crystal  space group  case  method  remark  result  measured
Nb2Fe3Ni  #166  -  r2SCAN  -  theoretical bandgap 0.0 eV  -
Mn3Pd12Pt  P4/mmm  -  r2SCAN  -  normalized volume derivative of the magnetic moment, (V/M)(dM/dV) 0.33; modulus of hydrostatic compression 172 GPa  -
LiSO3Cl  #12  -  r2SCAN+rVV10  -  closest S–O contact distance 1.44 Å; closest Li–O contact distance 1.89 Å; closest S–Cl contact distance 2.04 Å  -
RbCuGaF6  #5  -  r2SCAN  -  electron DOS mass mde 12 m₀; effective DOS Nc (T = 300 K) 9.8e+20 per cm³; energy distance to the next-lowest conduction band with the same spin orientation 3.05 eV; opposite-spin CB edge relative to the overall CB minimum 2.88 eV; effective mass of holes 36 m₀; hole density-of-states effective mass 15 m₀  -
Y4PNSe2  #10  -  r2SCAN  -  orbital-resolved DOS at EF for Y 4d (eV⁻¹ per Y atom) 0.51; orbital-resolved DOS at EF for P 3p (eV⁻¹ per P atom) 0.068; orbital-resolved DOS at EF for N 2p (eV⁻¹ per N atom) 0.052; orbital-resolved DOS at EF for Se 4p (eV⁻¹ per Se atom) 0.073  -
SrV2O5  C2/c  -  r2SCAN+U  -  modulus of elasticity in shear 38 GPa; modulus of elasticity in tension 102 GPa  -
In2Te5(I)  Cc  -  HSE06  -  theoretical bandgap 1.3 eV  -
B4O5F2  #12  -  HSE06  -  theoretical bandgap 7.2 eV  -
FeCo8  I4/mmm  -  PBEsol  without LO-TO splitting  highest optical phonon frequency at Γ 274 cm-1  -
Li5Sr2Ag5  #47  -  r2SCAN  -  density of states at the Fermi level 0.37 per eV per atom  -
CoTi3Sn2(PO4)6  #1  -  r2SCAN+U and HSE06  signs depend on the cell's orientation  piezoelectric modulus d31 -2.7 pC/N; piezoelectric modulus d32 -1.8 pC/N; piezoelectric modulus d33 -4.1 pC/N; piezoelectric modulus d34 -0.5 pC/N; piezoelectric modulus d35 1.1 pC/N; piezoelectric modulus d36 0.0 pC/N  -
CoRh2TiO6  #146  -  HSE06  -  theoretical minimum direct band gap 2.89 eV  -
La5Y5Sc2  C2/m  -  r2SCAN  -  average volume per atom 34 Å³/atom  -
U2(C2O4)F6·2H2O  #15  -  r2SCAN+U  -  single-axis rms displacement u_rms (U, 298 K) 0.075 Å; single-axis rms displacement u_rms (H, 298 K) 0.181 Å; single-axis rms displacement u_rms (C, 298 K) 0.097 Å; single-axis rms displacement u_rms (O, 298 K) 0.118 Å; single-axis rms displacement u_rms (F, 298 K) 0.111 Å  -
PdSeS  #19  -  an optimally tuned hybrid with spin-orbit coupling  -  theoretical bandgap 0.6 eV  PdSeS (alloy, Pbca): band gap = 0.65 eV
Cd3BeSe4  #215  N_Se, optimal growth conditions for forming the defect  r2SCAN+rVV10 with HSE06 band edges  further charges may be stable  formation energy with the Fermi level at midgap 3.03 eV  -
Er2RuIn  P4/mmm  (100) surface, ending in half a plane of Er over RuIn  r2SCAN  -  displacement of surface erbium atoms away from the middle of the slab -0.17 Å  -
ordered PbSnSe1.5Te0.5  #38  -  r2SCAN+rVV10  -  average volume per atom 29 Å³/atom  -
Au2Zn3Sn2  #194  -  vdW-DF3-opt2  -  mean density of states in a window of roughly ±0.4 eV centred on EF 0.333 states/eV per atom  -
ordered GeSe0.25S0.75  #2  V_Se  DD-RSH-CAM  -  charge-state transition level (2+/0) referenced to the VBM 0.57 eV; charge-state transition level (2+/0) under the CBM 1.05 eV; charge-state transition level (0/-) referenced to the VBM 1.06 eV; charge-state transition level (0/-) under the CBM 0.57 eV; charge-state transition level (-/2-) referenced to the VBM 1.11 eV; charge-state transition level (-/2-) under the CBM 0.52 eV  -
h-FeScO3  -  -  r2SCAN+U  -  energy above the hull (EAH) 23 meV per atom; crystallographic density Dx 4.44 g/cm^3  -
Co2NiMgC  #123  -  r2SCAN  doubtful: the cells may be in different spin or electronic states, so their differences needn't come from the stated change  average volume per atom 11 Å³/atom  -
Na4CaSi2Se6  C2  -  r2SCAN  -  electron DOS mass mde 1.6 m₀; effective DOS Nc (T = 300 K) 5.2e+19 per cm³; ΔE to next CB 0.65 eV; effective mass of holes 2.4 m₀; hole density-of-states effective mass 5.4 m₀; valence-band effective DOS at 300 K 3.1e+20 per cm³  -
KYGeS4  #4  -  r2SCAN and r2SCAN+rVV10  -  maximum polar LO phonon wavenumber 448 cm-1  -